Calculated properties

With r2SCAN+rVV10, we obtain for amorphous Sb31Se69 (remark: a learned potential made the glass) an E_form of -0.116 eV atom⁻¹. With r2SCAN, we obtain for Sc3IrZn3Ge2 (space group P-62m, no. 189) an elastic constant C11 of 171 GPa, an elastic constant C12 of 57.7 GPa, an elastic constant C13 of 88.0 GPa, an elastic constant C33 of 165 GPa and an elastic constant C44 of 72.1 GPa. With PBE0, we obtain for Ba on Hf's site next to Lu on Hf's site in monoclinic HfO2 (space group P21/c) a binding energy Eb (energy released on pairing) for Ba_Hf′′ + Lu_Hf′ ⇌ (Ba_Hf–Lu_Hf)′′′ of -0.32 eV. With r2SCAN, we obtain for MgCoRh2 (space group P4/mmm) a mean ε2 over 800–2500 nm (interband only, no Drude term) of 34. Calculations on Ba15Sr4Ca (space group P4/mmm, no. 123) with r2SCAN yield an asymmetry parameter η of the Ca EFG tensor of 0.00. Calculations on Tl2SrPbO6 (space group R3, no. 146) with r2SCAN yield a Pb–O nearest-neighbor distance of 2.19 Å, a Tl–O nearest-neighbor distance of 2.19 Å and a Sr–O nearest-neighbor distance of 2.42 Å. Calculations on B1 lanthanum antimonide with RPBE yield a formation energy of -1.28 eV atom⁻¹. In experiments on it, the formation enthalpy is -261.1 kJ/mol (300 K, direct-reaction isoperibol calorimetry). Calculations on a-Al0.7Ta0.3O1.8/GaN with r2SCAN with hybrid band edges (remark: a learned potential made the glass) yield a valence band discontinuity (barrier for holes from GaN into Al0.7Ta0.3O1.8) of 1.295 eV. Calculations on MoNi9Sn2 (space group P4/mmm, no. 123) with r2SCAN yield a magnetic moment of 0.07 Bohr magnetons per atom. With r2SCAN, we obtain for Fe3CoGa (space group Cm) an average volume per atom of 12.0 Å^3/atom. With r2SCAN+SOC, we obtain for Sc2Au3In2 (space group R-3m, no. 166) (on the lattice of Sc2Rh3In2) an electronic density of states near the Fermi level (within about 0.2 eV) of 0.531 states/eV per atom. Calculations on TlCuIF2 (space group P21/m, no. 11) with HSE06 yield a calculated smallest direct band-gap energy Eg,dir of 1.86 eV. Calculations on Ba2PdAuSb2 (space group P-6m2) with r2SCAN+rVV10 yield a mean Bader atomic volume of barium of 27.8 Å3, a mean Bader atomic volume of palladium of 27.1 Å3, a mean Bader atomic volume of gold of 30.2 Å3 and a mean Bader atomic volume of antimony of 34.2 Å3. Calculations on Mn2Ni3As (space group R-3m, no. 166) with r2SCAN yield a R(450 nm) of 46 %, a R(550 nm) of 56 %, a R(633 nm) of 60 % and a R(650 nm) of 60 %. Calculations on Ta3Nb (space group P4/mmm, no. 123) with r2SCAN yield a width of the photon-energy range with hyperbolic dispersion of 0.00 eV and a mean ε2 over 800–2500 nm (interband only, no Drude term) of 7.3. Calculations on YOI on SnS2 with r2SCAN+rVV10 with HSE06 band edges (remark: this method failed a lab check: barrier for holes) yield a valence band offset ΔEv (positive if lower in YOI) of -0.525 eV. Calculations on (NH4)2Cu3(PO3F)4 (space group P21/c) with r2SCAN+rVV10 shifted to the HSE06 gap yield an E_onset (direct absorption, α = 1/μm) of 4.16 eV, a calculated onset–gap separation (E_onset − E_gap) of 0.00 eV, an E_onset (direct absorption, α = 10/μm) of 4.16 eV, a linear absorption coefficient (direct transitions, 589 nm) of 0.00 per μm and an ideal solar cell efficiency for a 0.5 μm thick absorber with direct absorption only of 0.0 %. Calculations on TaNb6Pd (space group Pm-3, no. 200) with r2SCAN yield a number of 5d electrons per tantalum atom in filled states of 3.9, a normalized first moment of the occupied Ta 5d projected density of states about EF of -1.83 eV, a number of 4d electrons per niobium atom in filled states of 4.2, a normalized first moment of the occupied Nb 4d projected density of states about EF of -1.90 eV, a number of 4d electrons per palladium atom in filled states of 9.0 and a normalized first moment of the occupied Pd 4d projected density of states about EF of -3.86 eV. Calculations on Sc2MgRu (space group P4/mmm, no. 123) with r2SCAN yield a principal EFG component Vzz at the Sc site of 1.21 ×10²¹ V/m², an asymmetry parameter η of the Sc EFG tensor of 0.00, a magnitude of the Sc quadrupole coupling constant of 6.41 MHz, a max. NQR freq. (Sc) of 1.37 MHz, a principal EFG component Vzz at the Mg site of -0.09 ×10²¹ V/m² and an asymmetry parameter η of the Mg EFG tensor of 0.00. With r2SCAN+rVV10, we obtain for C12H16O5 (space group P-1, no. 2) a formation energy of -0.21 eV atom⁻¹. With r2SCAN, we obtain for HgZnF5 (space group C2/c, no. 15) a principal EFG component Vzz at the Zn site of 4.94 ×10²¹ V/m², an asymmetry parameter η of the Zn EFG tensor of 0.23, a magnitude of the Zn quadrupole coupling constant of 14.6 MHz and a max. NQR freq. (Zn) of 4.33 MHz. Calculations on a neutral Ba vacancy in Ba3Al2Ge2 (space group Immm) (site 4j at 0.5 0 0.18, Ba-rich) with r2SCAN yield an unrelaxed E_form of 2.42 eV. With r2SCAN+rVV10, we obtain for MgAl2SnSb4 (space group I-4) (temperature: 300) a c-axis lattice thermal conductivity at 300 K from the Boltzmann transport equation with r2SCAN of 13.01 W/(m K). Calculations on LaVO2(IO3)4·H2O (space group P21, no. 4) with r2SCAN yield an average volume per atom of 14.1 Å^3/atom. In the lab, it shows a volume of 14.03 Å³/atom (293 K, diffraction).